Sc₂CuSi₂ (2 0 1) [P4/mbm] was studied in r2SCAN, where its work function Φ equals 4.12 eV. Within r2SCAN, the (10-10) surface of LaYAg2Sn2 [P3m1] (ending in AgSn over LaY) is found to have a work function Φ of 4.32 eV. In experiments on Ti (P63/mmc), the work function is 4.33 eV (approximate). Within optB86b-vdW, the (112̄0) surface plane of Ti (titanium) [R3̄m] (7.2 Å thick) is found to have a work function Φ of 3.46 eV. Within r2SCAN, the (001) surface of La3Si2 [P4/mbm] (ending in half a plane of La over LaSi2) is found to have a work function Φ of 2.37 eV. Within optB86b-vdW, ScHfP₂ (101̄0) [R3̄m] (6.4 Å thick) is found to have a work function Φ of 4.19 eV. Within r2SCAN, SrLa₃Cr₄O₁₂ (0 0 1) [Cm] (terminated by SrLaO₂ over O, Cr₂O₂ and O) is found to have a work function Φ of 2.38 eV. Within r2SCAN, MgInCr₄Se₈ (1 1 1) [F4̄3m] (terminated by Mg over 3 Se) is found to have a work function Φ of 5.90 eV. Experimentally, Cs (bcc, Im-3m) has a work function of 1.9 eV (single crystal, (111) face). fcc cesium (1 1 1) (terminated by Cs over Cs) was studied in r2SCAN, where its work function Φ equals 2.07 eV. Ba₆RhPt₂ (1 0 0) [Pnnm] was studied in r2SCAN, where its work function Φ equals 2.21 eV. The (100) surface of MoRh4Pt4 [I4/mmm] (16.3 Å film) was studied in PBEsol, where its work function Φ equals 5.22 eV. A (100) film of BaZnAl3 (about 13 Å thick) was studied in vdW-DF3-opt1, where its work function Φ equals 3.67 eV. SbTe₂ (011̄1) [P3̄m1] was studied in r2SCAN+rVV10, where its work function Φ equals 4.77 eV. Hg₄Hf₅N₄ (0001) [P6₃/mmc] was studied in r2SCAN, where its work function Φ equals 4.49 eV. fcc scandium dihydride (1 1 1) was studied in r2SCAN, where its work function Φ equals 3.35 eV. Within r2SCAN, a (112̄0) surface slab of NiAuSnSb (about 10 Å thick, orientation given in the ordered crystal's axes, with germanium in place of the outermost tin) is found to have a work function Φ of 4.74 eV. Within r2SCAN, the (100) surface of MnFeB2 [Amm2] (ending in FeB over MnB) is found to have a work function Φ of 4.72 eV. ordered Sr₀.₂₅Ca₀.₇₅Mg₂ (011̄2) [R3m] (terminated by 6 Mg over 2 Ca) was studied in r2SCAN, where its work function Φ equals 3.75 eV. Within r2SCAN+rVV10, Mg₇Au₂In (1 1 1) [P4/mmm] is found to have a work function Φ of 4.01 eV. Within HSE12s, Nb₃Al₂ (1 0 0) [P4/mbm] (10.4 Å thick) is found to have a work function Φ of 4.17 eV. Measurements on the (110) surface of Nb (Im-3m) find a work function of 4.63 eV ((110) face). The (1 1 0) surface plane of Nb (niobium) (terminated by Nb over Nb) was studied in r2SCAN, where its work function Φ equals 4.58 eV. The (10-11) surface of ScTi2B6 [R-3m] was studied in r2SCAN, where its work function Φ equals 3.39 eV. Within r2SCAN, the (0001) surface of LaRhSn [P-62m] (ending in Rh2Sn3 over La3Rh) is found to have a work function Φ of 4.79 eV. Within r2SCAN+rVV10, In₅Sn₂Bi₅ (0 1 0) [C2/m] is found to have a work function Φ of 3.93 eV. HfNiGe₂ (1 0 0) [Pmn2₁] (5.8 Å thick) was studied in LDA, where its work function Φ equals 4.28 eV. Within r2SCAN, TiNbIr₂ (1 0 2) [P4/mmm] is found to have a work function Φ of 4.26 eV. Within TM, Hf₂Zr₃N₄ (101̄1) [P3̄m1] (10.9 Å thick) is found to have a work function Φ of 3.46 eV. Within r2SCAN, Heusler Ru₂VGa (1 1 1) (terminated by half a plane of Ru over Ga) is found to have a work function Φ of 4.60 eV. The (001) surface of Mn3CoAl4 [P4/mmm] (ending in Al over Mn, Al and Co) was studied in r2SCAN, where its work function Φ equals 4.23 eV. The (101) surface of MgPd5Al4 [P4/mmm] (8.9 Å film) was studied in r2SCAN+SOC, where its work function Φ equals 4.14 eV. The (001) surface of YPdSn [Pnma] (ending in PdSn over Y) was studied in r2SCAN, where its work function Φ equals 4.49 eV. Within r2SCAN, La₅B₂N₆ (0 0 1) [C2/m] (terminated by half a plane of La over N and La) is found to have a work function Φ of 1.26 eV. Within r2SCAN, CaPdPb (112̄0) [P6̄2m] (terminated by Pd (out of 3 Pd) over 2 Pb) is found to have a work function Φ of 4.26 eV.